DFT results

r²SCAN+rVV10 predicts that C10H10N4PtS4 (P-1) has a hole mass 5° off the a-axis of 14 mₑ.

r²SCAN+rVV10 predicts that Tl₂PbHgCl₄ (C2/m) has an avg. Bader vol. (Tl) of 28.4 Å³, an avg. Bader vol. (Pb) of 23.9 Å³, an avg. Bader vol. (Hg) of 34.3 Å³ and an avg. Bader vol. (Cl) of 30.3 Å³.

DFT-HSE06 gives the (001) surface of InGaTe3 (P21/c) (11.0 Å film) a surface energy σ of 0.25 J/m2.

r²SCAN+rVV10 predicts that layered lithium niobite has a ΔEf of -2.65 eV per atom.

DFT-r2SCAN gives Sr₂CeHfO₆ (P2₁/c) a theoretical lowest direct bandgap including spin-orbit interaction of 2.58 eV.

Measurements on Ca3SiO (Pnma) find a band gap of 0.87 eV (powder, diffuse reflectance). GW (G0W0 from r²SCAN) gives orthorhombic inverse perovskite Ca₃SiO (Pnma) a theoretical direct band gap of 0.84 eV, a QP weight at the VBM of 0.70 and a Z(CBM) of 0.71.

DD-RSH-CAM gives Si substituting for P in cadmium tetraphosphide (P2₁/c) (4e (0.4, 0.6, 0.1)) a (0/-) thermodynamic transition level above the valence band edge of 0.00 eV and a (0/-) thermodynamic transition level below the conduction band edge of 0.98 eV.

r²SCAN+SOC gives CuBe2 (Fd-3m) (remark: The undoped crystal's own electrons and holes change the coefficient by 10 μV/K or more up to 10²¹ per cm³ at 300 K, up to 10²¹ at 600 K and up to 10²¹ at 900 K, and the second set's often at heavier doping and lower temperature too. Those values, of which some even have their sign reversed, hang on the overlap, and on giving electrons and holes the same relaxation time. r2SCAN can close a real gap) an intrinsic S at room temperature of 0 uV/K, an intrinsic S at 600 K of -1 uV/K and an intrinsic S at 900 K of -1 uV/K.

r²SCAN with HSE06 band edges predicts that Li substituting for Mg in ordered Mg₀.₅Zn₀.₅O (Pmc2₁) (remark: further charges may be stable) has a number of unpaired electrons in the 0 charge state of 1 and a number of unpaired electrons in the -1 charge state of 0.00.

r²SCAN+rVV10 gives ordered Hf₀.₅Ti₀.₅S₂ (C2/m) a Hf a-axis RMS displacement at 298 K of 0.115 Å, a root mean square displacement (RMSD) of Hf along the crystallographic b axis at 298 K of 0.073 Å, an rms displacement of Hf along c at 298 K of 0.090 Å, a Ti a-axis RMS displacement at 298 K of 0.124 Å, a root mean square displacement (RMSD) of Ti along the crystallographic b axis at 298 K of 0.121 Å and an rms displacement of Ti along c at 298 K of 0.098 Å.

DFT-r2SCAN gives monoclinic silver orthovanadate (temperature: 900, carriers: electrons, doping: 19) an AMSET peak σS² along the most favourable axis divided by σS² along the least favourable axis at equal n-type doping and 900 K of 1.9, a zT_max (n-type, 900 K, assumed κ_lat) of 0.39, a deformation potential constant E1 for electrons of 2.8 eV, an ion-clamped dielectric constant passed to AMSET of 5.7, a static dielectric constant εs (AMSET input) of 10.4 and an effective polar optical phonon energy of 28 meV.

DFT-r2SCAN predicts that SrMg₃Ag (P2₁/m) (remark: elastically unstable) has a C46 of -5.4 GPa.